First-principles data

Calculations on rhombohedral Pt2 Se2 Si1 Sn1 in R3 (temperature: 900, bands: hse06, carriers: holes, doping: 19) with strained cells' levels (r²SCAN, without spin-orbit coupling) yield a holes' deformation potential of 2.2 eV. Calculations on orthorhombic Co3 Ir3 Mo2 in Amm2 with r2SCAN yield a mean Bader charge (Mo) of 0.97 e, a mean Bader charge (Co) of 0.06 e and a mean Bader charge (Ir) of -0.71 e. Calculations on thortveitite-type Sc₂Ge₂O₇ with r2SCAN yield a density of 4.20 g/cm³, an energy above competing phases of 11 meV/atom and a cohesive energy of 6.01 eV/atom. With r2SCAN, we obtain for tetragonal Hf1 Pd1 Sc2 in P4/mmm a log moment slope with log volume of 4.42 and a hydrostatic bulk modulus of 90.7 GPa. Calculations on tetragonal Br5 In4 Rb1 in I4/m with r²SCAN+rVV10 (remark: has imaginary modes; without LO-TO splitting) yield a highest zone-center phonon of 126 cm⁻¹. With r²SCAN+rVV10, we obtain for triclinic Mn(C₃H₆O)₂(SCN)₂ in P-1 a shear modulus of 5.6 GPa, a Young's modulus of 14.8 GPa, a Poisson ratio of 0.31, a density of 1.57 g/cm³, a hydrostatic bulk modulus of 12.6 GPa and a universal anisotropy index of 2.6. Calculations on tetragonal Co1 Ni5 Pt2 in I4/mmm with r2SCAN yield a magnetisation of 0.77 T and a spin polarisation at Fermi level of -65 %. With r²SCAN shifted to the HSE06 gap, we obtain for trigonal O8 Pd1 Sr1 V2 in P-3m1 an onset of direct absorption at 1 per μm of 3.26 eV, a calculated onset above band gap of 0.05 eV, an onset of direct absorption at 10 per μm of 3.31 eV, a direct absorption at 589 nm of 0.00 per μm and an efficiency of an ideal solar cell 0.5 μm thick by direct absorption of 2.4 %. Calculations on orthorhombic Cu6 Mg5 Sc1 in Cmmm with r2SCAN yield a states at the Fermi level per eV per atom of its element (Sc 3d) of 1.06 and a states at the Fermi level per eV per atom of its element (Cu 3d) of 0.067. Calculations on a Mn dopant on a Mo site (site 1 of 2) in tetragonal Mo3 Nb4 W1 in P4/mmm (substitution level 1/12) with r2SCAN yield a density of states within about 0.4 eV of the Fermi level of 0.666 states/eV per atom. Calculations on tetragonal Au1 Ba3 in P4/mmm with r2SCAN yield a colour CIELAB (L*) of 79, a colour CIELAB (a*) of -2, a colour CIELAB (b*) of 12 and a colour CIELAB (C*) of 12. Calculations on tetragonal As3 Bi1 Pd4 Sr2 in P-4m2 with r2SCAN yield a reflectance (450 nm) of 23 %, a reflectance (550 nm) of 49 %, a reflectance (633 nm) of 64 % and a reflectance (650 nm) of 65 %. With r2SCAN, we obtain for trigonal Cs₃Cm(PO₄)₂ in P-3m1 an electron density of states mass of 25 m_e, an effective density of conduction states at 300 K of 3.1e+21 per cm³, a distance to the next conduction band of its spin of 0.19 eV, a hole mass of 10 m_e, a hole density of states mass of 11 m_e and an effective density of valence states at 300 K of 8.9e+20 per cm³. With r2SCAN, we obtain for CsRbBr2F2 in Cmcm an elastic Debye temperature of 152.8 K. With PET-OMAD-S (machine-learned potential), we obtain for orthorhombic Cd1 Hg4 S2 Se3 in Imm2 a shear modulus (Hill average) of 13.93 GPa, a Young's modulus (Hill average) of 38.43 GPa, a Poisson's ratio (Hill average) of 0.380, a longitudinal speed of sound in a polycrystal of 3.113 km/s, a transverse speed of sound in a polycrystal of 1.371 km/s and an elastic Debye temperature of 153.1 K. With HSE12s, we obtain for cubic Fe1 O6 Sr2 W1 in Fm-3m (spins antiparallel between neighbouring (111) planes) (remark: doubtful: the run may have ended in a false, metastable or unconverged electronic or spin state) a largest spin moment on one atom of 0.000 μB. Experimentally, Fe1 O6 Sr2 W1 (P21/c) has an ordered moment of 3.86 μB (for Fe, 10 K, neutron powder diffraction). With r2SCAN, we obtain for orthorhombic Ba1 Cu1 Ge2 Si1 Sr1 in Fmmm a formation energy of -0.6 eV per atom. With HSE06, we obtain for an O dopant on an As site in rhombohedral As1 Cd1 In1 S1 in R3m a transition level above valence band (+1/0) of 0.91 eV and a transition level below conduction band (+1/0) of 0.00 eV. Calculations on monoclinic Mg1 O5 Ti2 in C2/c with r2SCAN yield an isochoric specific heat at 298 K of 0.729 J/(g K). With PBEsol+DMFT, we obtain for a P dopant on a S site (next to 3 Cr and 1 Mg) in rhombohedral Cr3 In1 Mg2 S8 in R-3m (substitution level 1/16) (remark: not the ground state) a largest lasting moment of a d shell in the paramagnet of 3.160 μB and a largest instantaneous moment of a d shell of 3.366 μB. Calculations on monoclinic C₈H₆Br₂O₄ in P2₁/c with r²SCAN+rVV10 yield a field gradient Vzz (Br) of 78.3 ×10²¹ V/m², a field gradient's asymmetry (Br) of 0.16, a quadrupole coupling size (Br) of 584 MHz and a highest NQR line (Br) of 293 MHz. Calculations on Fe2O3 in P-6m2 with r²SCAN+U yield a largest atomic moment of 3.63 μB, a magnetisation of 0.00 T and a lead of parallel spins over the best other order of -354 meV per magnetic atom. In the lab, Fe2O3 (maghemite (gamma)) shows a saturation magnetisation of 0.478 T. In the lab, Fe2O3 (α, corundum, R-3c) shows an ordered moment of 5 μB (for Fe). Calculations on a (100)-oriented orthorhombic Au3 K1 Sn3 surface in Pmmn (4.7 Å slab) with r2SCAN (remark: doubtful: the gap is so narrow that the bands may be crossed or inverted) yield a calculated smallest direct gap of 0.125 eV. With r²SCAN+rVV10, we obtain for NaGdTeS in R3m a mean Bader charge (Na) of 0.86 e, a mean Bader charge (Gd) of 1.84 e, a mean Bader charge (Te) of -1.27 e and a mean Bader charge (S) of -1.42 e.